At the r2SCAN+U level, orthorhombic manganese tantalum oxide (Mn2TaO5) in No. 63 shows a 3d orbital population per Mn atom (occupied states) of 5.0, a centre of gravity of the occupied Mn 3d states with respect to the Fermi energy of -3.57 eV, a 5d orbital population per Ta atom (occupied states) of 2.3, a centre of gravity of the occupied Ta 5d states with respect to the Fermi energy of -5.72 eV, a 2p orbital population per O atom (occupied states) of 5.0 and a centre of gravity of the occupied O 2p states with respect to the Fermi energy of -4.42 eV.

At the r2SCAN+rVV10 level, Fm-3m Cu(100) on Cmcm CrB(010), fit 3 shows an ideal work of separation of 3.66 J/m² and a shortest nearest-neighbor distance across the interface of 1.96 Å.

According to r2SCAN+rVV10, monoclinic potassium lithium neptunium sulfide (K3LiNp2S6) in No. 12 has an average Bader volume per K atom of 20.8 Å3, an average Bader volume per Li atom of 4.3 Å3, an average Bader volume per Np atom of 19.2 Å3 and an average Bader volume per S atom of 33.3 Å3.

At the r2SCAN level, hexagonal Ru-Rh compound Ru3Rh in No. 187 shows a bulk modulus B_0 of 323 GPa.

At the r2SCAN level, orthorhombic CuS3Br in No. 53 shows an energy above the convex hull of 42 meV atom⁻¹, a cohesive energy per atom of 2.98 eV/atom and a ρ of 3.51 g/cc.

According to r2SCAN, orthorhombic La2SiO4Te in No. 57 (absolute temperature 600 K) has a median mean free path (MFP) of heat-conducting phonons of 5.1 nm, a v_median of heat-carrying phonons of 2.0 km s⁻¹ and a median τ of heat-carrying phonons of 3.2 ps.

At the r2SCAN+rVV10 level, a (10-10)-oriented surface of rhombohedral silver bismuth telluride (Ag3BiTe3) in No. 148 (Ag3BiTe3 termination above Ag3BiTe3, from the bulk band edges) shows an E_vac − E_CBM of 4.16 eV.

According to r2SCAN+U, triclinic SrFe2(P2O7)2(112) in No. 2 (O termination above half a layer of O and O, from the bulk band edges) has an E_vac − E_CBM of 6.08 eV.

According to r2SCAN, the (310) surface of HfRh3B in Pm-3m has a work function Φ of 4.48 eV.

At the r2SCAN+rVV10 level, monoclinic rubidium tin antimonide (Rb3SnSb3) in No. 8 shows a CIE L* of 65, an a* of -1, a CIELAB b* (+ yellow, − blue) of -3 and a colour coordinate C* (CIELAB) of 3.

According to r2SCAN, tetragonal KTeOF3 in No. 86 has a m_n* parallel to the (001) plane of 1.3 m0 and a c-axis electron effective mass of 1.3 m0.

According to r2SCAN + SOC, electrons in BaSrS2 in R-3m has a Seebeck coefficient at 300 K and a carrier concentration of 1e+18 cm⁻³ of -501 μV/K, a Seebeck coefficient at 300 K and a carrier concentration of 1e+19 cm⁻³ of -306 μV/K, a Seebeck coefficient at 300 K and a carrier concentration of 1e+20 cm⁻³ of -129 μV/K and a Seebeck coefficient at 300 K and a carrier concentration of 1e+21 cm⁻³ of -32 μV/K.

According to r2SCAN's bands fitted to HSE06's (with spin-orbit coupling), tetragonal CuAu3Ga2Al2Te8 in No. 81 (temperature: 600, bands: hse06, carriers: holes, doping: 19) has a HSE06 band gap of the underlying bands, including spin–orbit coupling of 0.83 eV.

According to r2SCAN, SrGa2SnO6 in R-3 (at 600 K) has a κ_ph ∥ a of 3.7 W m⁻¹ K⁻¹, a LTC along the b-axis of 3.7 W m⁻¹ K⁻¹ and a κ_L,c of 1.9 W m⁻¹ K⁻¹.

At the r2SCAN+rVV10 level, triclinic CoAu3(NH3)6(CN)6·2H2O in No. 2 shows a mean atoms-in-molecules (AIM) charge on Co of 1.31 e, a mean atoms-in-molecules (AIM) charge on Au of 0.32 e, a mean atoms-in-molecules (AIM) charge on C of 0.86 e, a mean atoms-in-molecules (AIM) charge on O of -1.22 e, a mean atoms-in-molecules (AIM) charge on N of -1.28 e and a mean atoms-in-molecules (AIM) charge on H of 0.47 e.

At the r2SCAN with HSE06 band edges level, N on O's site in GaVO4 in C2/m (site 4i at 0.14 0 1.0, in the growth that favours it most) shows a formation energy in the 0 charge state with the Fermi level at the valence band maximum of 4.19 eV and a formation energy in the -1 charge state with the Fermi level at the valence band maximum of 5.80 eV.

According to r2SCAN+U, orthorhombic MgCr2O2(PO4)2 in No. 70 has a mean atoms-in-molecules (AIM) charge on Mg of 1.81 e, a mean atoms-in-molecules (AIM) charge on Cr of 2.10 e, a mean atoms-in-molecules (AIM) charge on P of 3.89 e and a mean atoms-in-molecules (AIM) charge on O of -1.38 e.

At the r2SCAN level, cubic zinc iridium selenide (ZnIr2Se4) in No. 227 shows a VB1–VB2 splitting of 0.00 eV.

According to SOGGA11, hexagonal calcium magnesium germanide (CaMgGe) in No. 189 (+2.4% uniaxial strain parallel to [0001]) has a photon energy at which the absorption coefficient reaches 10 μm⁻¹ of 1.482 eV, a reflectance (589 nm) of 57.80 %, a real refractive index (589 nm) of 4.568, an imaginary part of the refractive index at 589 nm of 3.507, a real refractive index (193 nm) of 0.810 and an imaginary part of the refractive index at 193 nm of 1.691.

At the rev-vdW-DF2 level, monoclinic Y6Si2CI6 in No. 12 shows an E_form of -1.32 eV/atom.

At the SevenNet-0 (machine-learned potential) level, Zr2NbC in P-6m2 shows an elastic stiffness c44 of 19.57 GPa, a VRH Poisson's ratio of 0.370, a polycrystalline longitudinal sound velocity of 4.955 km s⁻¹, a polycrystalline transverse sound velocity of 2.247 km s⁻¹ and a Debye temperature from elastic constants of 289.5 K.

According to HSE06, the (110) surface of BeGeSb2 in I-42d (10.3 Å film) has a calculated smallest direct gap of 0.822 eV.

When PrScO3 (Pnma) is measured, the volume is 13.01 Å³/atom (298 K, diffraction). At the RPBE level, orthorhombic praseodymium scandium oxide (PrScO3) in No. 62 shows an average volume per atom of 13.7 Å³/atom.

At the HSE06 level, cubic Ta-Cr-Fe compound Ta2CrFe in No. 225 (biaxially strained by +3% in the (001) plane) shows a min. optical phonon freq. at Γ (imag. as negative) of 148.6 cm^-1.

At the r2SCAN level, monoclinic CaMg3GeN4 in No. 8 shows a bulk modulus B_0 of 120 GPa.

According to r2SCAN, a random alloy of Ni2.25Ag0.75Pt in Pm-3m has an average volume per atom of 13.2 Å³/atom.

According to r2SCAN, Y2Ir4GeSi3 in P-4m2 has an average volume per atom of 16.8 Å³/atom.

At the r2SCAN+rVV10 level, monoclinic C16H19NO4 in No. 4 shows a b-axis hole effective mass of 20 m0 and a hole band mass in a direction inclined at 7° to [100] of 44 m0.

At the r2SCAN level, monoclinic Pb2P2S6 in No. 14 shows a b-axis hole effective mass of 1.5 m0, an effective mass of holes in a direction inclined at 5° to [10−1] of 2.3 m0 and an effective hole mass along a direction tilted 25° from the normal to the b–c plane of 2.4 m0.

According to r2SCAN+rVV10, monoclinic K2Cr2AsSe6 in No. 12 has a 4p orbital population per As atom (occupied states) of 2.7, a 4p orbital population per Se atom (occupied states) of 4.7 and a normalized first moment of the occupied Se 4p projected density of states about the VBM of -2.55 eV.

According to r2SCAN, monoclinic Hf-Pd-Au compound HfPd2Au2 in No. 12 has an absorption cross section per unit volume of a small sphere in water from 400 to 700 nm of 12 μm²/μm³ and an absorption cross section per unit volume of a small sphere in water from 700 to 1350 nm of 6.6 μm²/μm³.

According to r2SCAN, orthorhombic cesium sodium actinium oxide (CsNaAc2O4) in No. 63 has a m*_DOS (electrons) of 1.0 m0, a N_c at 300 K of 2.6e+19 cm⁻³, an energy separation between the two lowest conduction bands of 0.27 eV, a hole eff. mass of 4.2 m0, a hole density-of-states effective mass of 6.3 m0 and an effective density of states in the valence band at 300 K of 3.9e+20 cm⁻³.